First-principles data

Calculations on NaSnAs (sodium tin arsenide) [P3m1] with LC-ωPBE yield a computed band gap E_g of 4.8 eV. Experiment gives NaSnAs (P63mc) a band gap of 0.65 eV (powder, diffuse reflectance).